According to r2SCAN, ZrVPb (space group I4/mmm) has a lowest optical phonon at the zone centre (negative if imaginary) of 57.41 cm⁻¹.
At the r2SCAN and HSE06 level, BaPdIrO6 (space group P312) shows an elastic constant (C11) of 176 GPa, an elastic constant (C12) of 95.6 GPa, an elastic constant (C13) of 64.3 GPa, an elastic constant (C33) of 114 GPa, an elastic constant (C44) of 34.3 GPa and an elastic constant (C15) of -13.2 GPa.
According to r2SCAN, Sr$_{2}$MgAu$_{4}$Zn$_{3}$ (space group P-4m2) has a states at the Fermi level of 0.40 per eV per atom.
At the r2SCAN level, Ni$_{2}$RuInB (space group P4/mmm) shows a formation energy of -0.20 eV per atom.
When TlCl (Pm-3m) is measured, the shear modulus is 9.2 GPa, the Young's modulus is 25 GPa, the Poisson's ratio is 0.33 (CsCl type, 300 K, Hill average from single-crystal constants, ultrasonic pulse), the C11 is 40.1 GPa (single crystal) and the C12 is 15.3 GPa (single crystal). According to PBE0, CsCl-type TlCl has an isotropic shear modulus of 8.87 GPa, an isotropic Young's modulus of 23.7 GPa, an isotropic Poisson's ratio of 0.333, an elastic constant C11 of 42.6 GPa, an elastic constant C12 of 14.2 GPa and an elastic constant C13 of 14.2 GPa.
At the r2SCAN+rVV10 level, InTe(100) grown on CuMnAs(001) shows a work of separation of 1.44 J/m², a shortest distance across of 2.61 Å and a contact potential of -0.38 eV.
At the HSE06 + spin-orbit coupling level, electrons in ZnCN2 (space group R-3m) shows a Seebeck coefficient at 900 K (doping 1e+18 per cm³) of -679 μV/K, a Seebeck coefficient at 900 K (doping 1e+19 per cm³) of -481 μV/K, a Seebeck coefficient at 900 K (doping 1e+20 per cm³) of -286 μV/K and a Seebeck coefficient at 900 K (doping 1e+21 per cm³) of -115 μV/K.
At the r2SCAN level, Hf$_{4}$MnBi$_{2}$ (space group I4/mcm) shows a states at the Fermi level per eV per atom of its element (Hf 5d) of 0.64, a states at the Fermi level per eV per atom of its element (Mn 3d) of 0.45, a states at the Fermi level per eV per atom of its element (Bi 6s) of 0.007 and a states at the Fermi level per eV per atom of its element (Bi 6p) of 0.064.
At the PET-OMat-S (machine-learned potential) level, TlSe-type InGaSe$_{2}$ (space group I4/mcm) shows a formation energy of -0.50 eV per atom.
According to r2SCAN shifted to the HSE06 gap, Ba3InCl3F6 (space group P63/m) has a refractive index at long wavelengths of 1.65, an electronic permittivity of 2.73, a refractive index at 589 nm of 1.67, a birefringence at long wavelengths of 0.026, a birefringence at 589 nm of 0.027 and a Abbe number of 56.
At the r2SCAN+rVV10 with HSE06 band edges level, Sr$_{2}$NBr(10-11) on top of hexagonal MoTe$_{2}$(0001), fit 2 shows a valence offset (film less substrate) of 0.351 eV and a conduction offset (film less substrate) of 2.02 eV.
At the r2SCAN level, Ag$_{4}$TeSe$_{5}$ (space group I4/m) shows an interband ε2 (3 eV) of 8.9 and an interband ε2 (5 eV) of 7.4.
Measurements on NaFeW2O8 (P2/c) find an ordered moment of 4.5 μB (single crystal, for Fe, 1.6 K, single-crystal neutron diffraction). At the HSE06 level, NaFeW$_{2}$O$_{8}$ (space group P2/c) shows a sizes of the largest moments within atomic spheres (Fe) of 4.00 μB and a sizes of the largest moments within atomic spheres (O) of 0.12 μB.
At the r2SCAN+rVV10 level, La6Sb2AsSe3 (space group C2/m) shows a mean Bader charge (La) of 1.59 e, a mean Bader charge (Sb) of -1.66 e, a mean Bader charge (As) of -1.81 e and a mean Bader charge (Se) of -1.46 e.
According to r2SCAN, La2HfIr4Ge3 (space group P-4m2) has an interband ε2 (0.5 eV) of 39, an interband ε2 (0.75 eV) of 32, an interband ε2 (1 eV) of 27, an interband ε2 (1.25 eV) of 18, an interband ε2 (1.5 eV) of 17 and an interband ε2 (2 eV) of 14.
At the r2SCAN level, Zr3NiSb7 (space group Pnma) shows a computed band gap with spin-orbit coupling of 0.00 eV.